Computed values

compound; space group; system; method; remark; result; expt.
Tl₂AgBr₂Cl; Cmc2₁; -; r2SCAN with spin–orbit coupling; -; E_g (r2SCAN+SOC) 2.53 eV; -
MgIn₂Te₄ (magnesium indium telluride); I4/m; -; r²SCAN; -; lowest zone-center optical phonon frequency (negative if imaginary) 47.35 1/cm; -
Ta₅Ir₄Pd; P4/mmm; -; optPBE-vdW; -; enthalpy of formation -0.5 eV atom⁻¹; -
Cu13Ge2; P-1; -; r²SCAN; -; bulk modulus K 150 GPa; -
Fe(110) deposited on α-MoB-type MoB(110); -; -; r2SCAN+rVV10; -; "interface separation energy 4.10 J/m²; W_adh (upper limit 2 × metal surface energy) 4.10 J/m²; equilibrium contact angle 64 degrees; interfacial separation 1.44 Å"; -
Ta₃AsP₂; P6̄m2; S_P center, 1/8 substitution; PBEsol; -; energy of substitution -0.2 eV; -
CaNi₂F₆; P3̄1m; temperature: 300 K; r2SCAN+U; -; "median mean free path Λ of thermal energy carriers 20 nm; median speed of heat-carrying phonons 2.6 km s⁻¹; median relaxation time τ of the heat carriers 6.5 ps"; -
Hf₃PN₆; Cmc2₁; -; HSE06 with spin–orbit coupling; -; "undoped electrical conductivity over relaxation time along the c axis at 300 K 750 ×10¹⁸ per Ω m s; undoped electrical conductivity over relaxation time along the c axis at 600 K 740 ×10¹⁸ per Ω m s; undoped electrical conductivity over relaxation time along the c axis at 900 K 730 ×10¹⁸ per Ω m s"; -
SrSnS2; Pmc21; -; PBEsol; without LO-TO splitting; highest Γ-point phonon frequency 252 1/cm; -
Ac₃CoO₆; Cmc2₁; -; HSE06; -; "largest magnitude of the magnetisation integrated over one Co-centred atomic sphere 2.86 μB; largest magnitude of the magnetisation integrated over one O-centred atomic sphere 0.26 μB"; -
Ba2Cu6P3; P-62m; -; r²SCAN; -; minimum over directions of the phonon-limited resistivity ρ at 300 K (r2SCAN, with SOC correction if any) 11.54 micro-ohm cm; -
Sr₂MgN₂; Ibam; -; r2SCAN shifted to the HSE06 gap; -; "calculated absorption edge offset above E_g 0.09 eV; direct absorption onset at α = 10 μm⁻¹ 3.36 eV; direct absorption coefficient at 589 nm 0.89 per μm; ideal solar cell efficiency for a 0.5 μm thick absorber with direct absorption only 17.3 %"; -
NaI₃O₈; P4̄; -; DD-r2SCANH with spin-orbit coupling; -; DD-r2SCANH minimum direct gap minus fundamental gap 0.04 eV; -
Zr₃Al₃C₅(0001)/LaInO₃(110); -; -; r2SCAN+rVV10; -; "shortest interfacial contact distance 1.74 Å; interface dipole barrier -0.594 eV"; -
Zn₂VO₄; P4₁22; -; r2SCAN+rVV10; -; enthalpy of formation -2.1 eV atom⁻¹; -
Mn₅Ir; Amm2; at the lattice parameters of Mn₅Ni; r²SCAN; -; "avg. NN distance r_NN 2.401 Å; mean distance between the iridium site and the 12 closest atoms 2.483 Å"; -
NbFe₅Al₄; P4/mmm; -; r²SCAN; -; "minimum Fe–Al interatomic distance 2.51 Å; minimum Nb–Fe interatomic distance 2.62 Å"; -
zinc blende ZnPo; -; temperature: 300; Boltzmann equation in r2SCAN+rVV10; -; "direction-averaged lattice thermal conductivity κ_L at 300 K from dispersion-corrected r2SCAN 10.9 W/m·K; 300 K lattice thermal conductivity (LTC) in the lowest-κ direction from r2SCAN Boltzmann transport calculations 10.88 W/m·K; anisotropy factor κ_lat(max)/κ_lat(min) at T = 300 K from the BTE with the r2SCAN meta-GGA 1.00; mean relative phonon linewidth at 300 K (BTE, r2SCAN) 0.97 %; fractional contribution of intermode tunnelling to κ_ph at T = 300 K from the phonon Boltzmann equation in r2SCAN 0.89 %"; -
Fr₆OTe₂; P3̄m1; -; r2SCAN+rVV10; -; "energy above hull (E_hull) 0.0 meV/atom; ρ_calc 6.76 g cm⁻³; formation enthalpy with spin-orbit coupling -1.205 eV atom⁻¹"; -
ErAl₃(BO₃)₄ (erbium aluminium borate); R32; p-type transport; HSE06; The holes are so heavy that they may hop rather than move in bands, which the calculation assumes; "Seebeck coefficient α for a doping density of 1e+18/cm³ at 900 K 970 uV/K; Seebeck coefficient α for a doping density of 1e+19/cm³ at 900 K 772 uV/K; Seebeck coefficient α for a doping density of 1e+20/cm³ at 900 K 574 uV/K; Seebeck coefficient α for a doping density of 1e+21/cm³ at 900 K 375 uV/K"; -
Y₂Zr₂O₇ (yttrium zirconate); P1̄; (001) surface plane; r²SCAN; -; valence band maximum below the vacuum level 6.0 eV; -
CsNa2BN2; I4/mmm; -; r²SCAN; -; atomic volume 17 Å^3/atom; -
Ta₂MoRh; Fm3̄m; -; PBEsol with spin–orbit coupling; -; "superconducting T_c for a Coulomb pseudopotential of 0.10 7.9 K; superconducting T_c for a Coulomb pseudopotential of 0.16 4.7 K"; -
Sc3RhGa5; Amm2; -; r²SCAN; -; atomic volume 17 Å^3/atom; -
GaAlAs2; P3m1; on the lattice of InAlAs2; SCAN0; -; calculated band gap E_g 1.6 eV; -
CrNiIr₂; I4/mmm; -; r²SCAN; -; calculated E_g (with SOC) 0.00 eV; -
CuAs2O4; P42/mbc; -; MS2; -; atomic volume 15 Å^3/atom; volume = 14.65 Å³/atom (diffraction)
Y6BiSb3As2; C2/m; -; r2SCAN+rVV10; -; calculated band gap E_g 0.0 eV; -
perovskite mercury titanate; R3̄c; -; r²SCAN; has imaginary modes; "most imaginary phonon frequency -160 1/cm; max. phonon frequency 759 1/cm"; -
Mg₃Ni₂Si₃; Cmcm; -; r²SCAN; -; "average Bader charge of Mg 1.61 e; average Bader charge of Ni -1.10 e; average Bader charge of Si -0.88 e"; -
SrLaPd; Cmcm; -; r2SCAN+rVV10; -; density of states at the Fermi level 0.91 per eV per atom; -
Ba₂MgGe₂O₇; P4̄2₁m; -; r²SCAN; -; "frequency of the most intense Raman mode 765 1/cm; strongest Raman peak area as % of total spectral area 32; absolute Raman scattering efficiency of the strongest line 69 ×10⁻⁹ per cm per sr; total Raman scattering efficiency 220 ×10⁻⁹ per cm per sr; average ion-clamped dielectric constant 2.99"; -